DFT-LDA run on PbCdSTe (R3m) finished: volume = 30.3 Å³ per atom
GGA-PBEsol run on Zr6NiGa2 (P-62m), 2 GPa finished: volume = 19.0 Å³ per atom
r²SCAN run on Ca2MgAgN (P4/mmm) finished: volume = 20.4 Å³ per atom
SCAN+rVV10 run on ordered SnSe1.75S0.25 (R3m) finished: volume = 26.4 Å³ per atom
SOGGA run on In4Al3N6Sb (R3m) finished: volume = 15.2 Å³ per atom
r2SCAN-L run on BiCuOS (P4/nmm) finished: volume = 16.2 Å³ per atom
r2SCAN+D3(BJ) run on TiNBr (R-3m), -2% [11-20] uniaxial strain finished: volume = 15.9 Å³ per atom; vs experiment: unstrained TiNBr (Pmmn): volume 18.26 Å³/atom (diffraction)
r²SCAN run on Mg3Mn2Co7 (R-3m) finished: volume = 13.6 Å³ per atom
HISS+SOC run on Hf2CoPtGe2 (P3m1) finished: volume = 16.2 Å³ per atom
r²SCAN run on Sc6CoNi3Zn2 (I4mm) (remark: doubtful: the cells may be in different spin or electronic states, so their differences needn't come from the stated change) finished: volume = 16.4 Å³ per atom
PET-OMat-S (machine-learned potential) run on MnPd2Pb (Fm-3m) finished: volume = 17.6 Å³ per atom
GFN1-xTB (tight binding) run on ordered AlP0.4As0.4Sb0.2 (Imm2) finished: volume = 22.1 Å³ per atom
r²SCAN run on Zr3InCN (P-3m1) finished: volume = 16.1 Å³ per atom
r²SCAN run on Ti4IrB3C2 (P-3m1) finished: volume = 10.2 Å³ per atom
r2SCAN+rVV10 run on ordered Cs2In1.5Al0.5SiP4 (I222) finished: volume = 28.3 Å³ per atom
PET-OMAD-S (machine-learned potential) run on SnPbSi6 (P-42m) finished: volume = 23.7 Å³ per atom